DFT results

CaYFe2O6 (calcium yttrium iron oxide) (Pmn2_1, No. 31) by r2SCAN+U -> field gradient Vzz (Fe) 4.25 ×10²¹ V/m², field gradient's asymmetry (Fe) 0.55
intermetallic SrCaIr2 (Amm2, No. 38) by r²SCAN -> mean Bader basin volume (Sr) 20.4 Å³, mean Bader basin volume (Ca) 15.8 Å³, mean Bader basin volume (Ir) 34.6 Å³
CdTe (cadmium(II) telluride) by r2SCAN+D3 -> bulk modulus 42 GPa; vs observed: bulk modulus 42 GPa (zincblende, powder, high-pressure XRD)
K2TlAgBr4 (potassium thallium silver bromide) (Cmcm, No. 63) by r2SCAN+rVV10 -> field gradient Vzz (K) 0.78 ×10²¹ V/m², field gradient's asymmetry (K) 0.09, quadrupole coupling size (K) 1.14 MHz, highest NQR line (K) 0.572 MHz, field gradient Vzz (Tl) -5.02 ×10²¹ V/m², field gradient's asymmetry (Tl) 0.12
LaMnNiGe2 (lanthanum manganese nickel germanide) (I-4m2, No. 119) by r²SCAN -> quadrupole coupling size (Mn) 1.41 MHz, highest NQR line (Mn) 0.423 MHz, field gradient Vzz (Ni) 0.50 ×10²¹ V/m², field gradient's asymmetry (Ni) 0.00, quadrupole coupling size (Ni) 1.96 MHz, highest NQR line (Ni) 0.982 MHz
BaGa2GeSe6 (BGGSe) (P1, No. 1) by r2SCAN+rVV10 -> energy above hull 0.0 meV/atom, cohesive energy 3.84 eV/atom, density 5.15 g/cm³; vs observed: BaGa2GeSe6 (trigonal, R3): density 5.201 g/cm³ (calculated from lattice parameters, X-ray)
CsLaNiBr6 (cesium lanthanum nickel bromide) (P312, No. 149) by r2SCAN+U+rVV10 shifted to the HSE06 gap -> refractive index at long wavelengths 1.76, electronic permittivity 3.09, refractive index at 589 nm 1.80, birefringence at long wavelengths 0.032, birefringence at 589 nm 0.037, Abbe number 26
Au(111) on a TiO2-terminated BaTiO3(001) (cubic perovskite structure) substrate by r2SCAN+rVV10 with HSE06 band edges -> electron barrier 0.80 eV
Hf4Co3Rh (R-3m) by r²SCAN -> resistivity times mean free path along worst axis 18.5 ×10⁻¹⁶ Ω m², spin polarisation of current 38 %
h-boron nitride, complex of a beryllium dopant on a boron site and a hydrogen interstitial by HSE06 -> binding energy (positive if they attract) (Fermi level at the valence band's top) 1.17 eV, binding energy (positive if they attract) (Fermi level at mid-gap) 1.85 eV, binding energy (positive if they attract) (Fermi level at the conduction band's bottom) -0.51 eV, binding energy (positive if they attract) (between neutral defects) 4.78 eV
KMgP (potassium magnesium phosphide) (P4/nmm, No. 129) by r²SCAN -> vibrational free energy (50 K) 36 meV/atom, vibrational free energy (100 K) 33 meV/atom, vibrational free energy (200 K) 16 meV/atom, vibrational free energy (298 K) -10 meV/atom, vibrational free energy (600 K) -134 meV/atom, vibrational free energy (1000 K) -357 meV/atom
Nb3Ga2B4 (niobium gallium boride) (Immm, No. 71) by r²SCAN -> volume 11.5 Å³ per atom
BaPd3Sn (Imma) by r²SCAN -> shear modulus 27 GPa, Young's modulus 72 GPa
ZnTe (zinc telluride), sulfur dopant on a tellurium site, under the most favorable growth conditions for the defect by r2SCAN+rVV10 with HSE06 band edges -> formation energy with Fermi level at valence band top (charge 0) 0.42 eV, formation energy with Fermi level at valence band top (charge -1) 3.32 eV
GeTa3C3Sn (Amm2, No. 38) by PBEsol -> bulk modulus 136 GPa
BaAgAu2Si (P4/mmm) by r²SCAN -> unscreened plasma energy of free electrons 5.85 eV, least unscreened plasma energy over polarisations 3.63 eV, lowest plasmon 10.74 eV, plasmonic quality −ε1/ε2 at 633 nm 0.06, sunlight absorbed by an opaque piece 44 %, daylight through a 10 nm film 40 %
Ba2SmCu3O6 (barium samarium copper oxide) (P4/mmm, No. 123) by r2SCAN+U -> field gradient Vzz (Ba) 14.2 ×10²¹ V/m², field gradient's asymmetry (Ba) 0.00, quadrupole coupling size (Ba) 81.0 MHz, highest NQR line (Ba) 40.5 MHz
Ba2HfSe4 (barium hafnium selenide) (I4/mmm, No. 139), conduction electrons by r2SCAN+SOC (remark: The undoped crystal's own electrons and holes change the coefficient by 10 μV/K or more up to 10¹⁸ per cm³ at 900 K, and the second set's often at heavier doping and lower temperature too. Those values hang on the gap, and on giving electrons and holes the same relaxation time. r2SCAN usually makes a gap too narrow. HSE06 gives these bands a gap of 1.12 eV) -> Seebeck coefficient at 600 K (doping 1e+18 per cm³) -491 μV/K, Seebeck coefficient at 600 K (doping 1e+19 per cm³) -294 μV/K, Seebeck coefficient at 600 K (doping 1e+20 per cm³) -104 μV/K
Al3AuPdNiHf3 (P-6, No. 174) by r²SCAN -> shear modulus 61.2 GPa, Young's modulus 162 GPa, Poisson ratio 0.33, density 10.6 g/cm³, hydrostatic bulk modulus 154 GPa, universal anisotropy index 3.5
intermetallic V5Mn (Cmmm, No. 65) by r²SCAN -> mean Bader charge (V) 0.17 e, mean Bader charge (Mn) -0.85 e
InF (indium(I) fluoride) (Pbcm, No. 57) by HSE06 -> calculated band gap 0.91 eV
Sn2GeSi2 (C2/m), Al substituting for Ge, 1 in 6 by vdW-DF-cx -> density of states within about 0.4 eV of the Fermi level 0.143 states/eV per atom
TiDy10Si9O34 (Cm, No. 8) by HSE06 (remark: 4f levels left out) -> calculated band gap 4.91 eV
TmFe6Ga6 (Immm) by r²SCAN -> elastic constant (C11) 246 GPa, elastic constant (C12) 60.9 GPa, elastic constant (C13) 88.0 GPa, elastic constant (C22) 270 GPa, elastic constant (C23) 50.4 GPa, elastic constant (C33) 256 GPa
P21/c GeS2(001) on P-3m1 CaMg2As2(10-11) by r2SCAN+rVV10 with HSE06 band edges -> valence offset (film less substrate) -2.99 eV, conduction offset (film less substrate) -1.37 eV
TlInSb4 (thallium indium antimonide) (P6/mmm, No. 191), (1,1) superlattice by LDA -> volume 27.2 Å³ per atom
a-Sc0.8Sm0.2O0.91N0.39 on top of 4H-SiC by r2SCAN with hybrid band edges (remark: a learned potential made the glass; this method failed a lab check: barrier for electrons; 4f levels left out) -> electron barrier 0.104 eV
HfMn6Ge6 (hafnium manganese germanide) (P6/mmm, No. 191), dilute boron dopant on a germanium site by r²SCAN -> heat of solution at saturation 1.89 eV, change of volume -9.8 Å³ per solute atom
MnI2 (C2/m), on the lattice of MnAt2 by TPSSh -> largest spin moment on one atom 4.504 μB; vs observed: unstrained MnI2 (hexagonal, P-3m1): ordered moment 4.6 μB (for Mn, neutron diffraction)
Ge2SiSe4Br4 (P222_1, No. 17) by r2SCAN+rVV10 -> formation energy -0.54 eV per atom
La2CuAlS5 (lanthanum copper aluminum sulfide) (Cmc2_1, No. 36), conduction electrons by HSE06+SOC -> Seebeck coefficient at 300 K (doping 1e+18 per cm³) -456 μV/K, Seebeck coefficient at 300 K (doping 1e+19 per cm³) -262 μV/K, Seebeck coefficient at 300 K (doping 1e+20 per cm³) -97 μV/K, Seebeck coefficient at 300 K (doping 1e+21 per cm³) -21 μV/K
RhSr2SbO6 (P2_1/c, No. 14), rhodium-on-antimony antisite by r2SCAN with HSE06 band edges (remark: further charges may be stable) -> transition level above valence band (-1/-2) 1.80 eV, transition level below conduction band (-1/-2) 0.23 eV